Calculated properties

- Pd8Te7Cl (Pmm2), middle one of the dopant pairs: MS0 mean density of states in a window of roughly ±0.4 eV centred on EF 0.529 states/eV per atom
- platinum monogermanide (P2_13): DFT-PBEsol (remark: without LO-TO splitting) maximum zone-center phonon frequency (no LO-TO splitting) 193 cm^-1
- CrMnAsO6 (P4_2nm), T/K = 600: r2SCAN+U κL,a 15 W/m·K, lattice thermal conductivity along the b axis 15 W/m·K, c-axis lattice thermal conductivity 20 W/m·K
- C13H11CuN3O6 (P-1): DFT-HSE06 calculated direct band gap 3.66 eV
- AuLa5Ge3 (P-62m): DFT-r2SCAN electronic DOS at the Fermi energy 0.49 per eV per atom
- LaCa4Te5 (I4/mmm): r2SCAN+rVV10 worst-axis resistivity scaling figure of merit ρ0 × λ 395 ×10⁻¹⁶ Ω m²
- Fe5Bi4LaO15 (P1): r2SCAN+U (remark: without LO-TO splitting) maximum zone-center phonon frequency (no LO-TO splitting) 668 cm^-1
- Mg3Si6P8 (P4_332), Vac_Mg, 8c site at fractional coordinates (0.49, 0.49, 0.49), growth optimized for forming this defect: r2SCAN with HSE06 band edges (remark: further charges may be stable) charge-state -2 formation energy (EF at the VB maximum) 4.85 eV
- In2Ir4SrGe4 (I-42m): r2SCAN shifted to the HSE06 gap static refractive index n(0) 4.33, high-frequency dielectric constant ε∞ 18.8, index of refraction n for 589 nm light 4.60, double refraction at long wavelengths 0.339, double refraction for 589 nm light 0.281, E_onset (direct absorption, α = 1/μm) 0.93 eV
- NdGeSi (Imma), pH: 7: a Pourbaix diagram (r2SCAN, with tabulated energies of ions and oxides) energy above the Pourbaix hull at pH = 7 and E = 1.23 V 7.43 eV per atom, fraction of atoms, not counting oxygen and hydrogen, that pass into solution or the gas phase at pH 7 and a potential of 1.23 V 100 %, PBR based on oxygen-containing solid products (pH 7, 1.23 V) 0.0
- Cu(100)/1L WS2 junction: r2SCAN+rVV10 rigid work of separation 0.920 J m-2, monolayer–substrate separation 2.32 Å, contact work function 4.67 eV, shift of the vacuum level caused by the 2D overlayer -0.187 eV
- RhMgDy4 (F-43m): DFT-r2SCAN CIELAB lightness L* 80, redness (a*) -2, CIE b* -1, chroma (C*ab) 3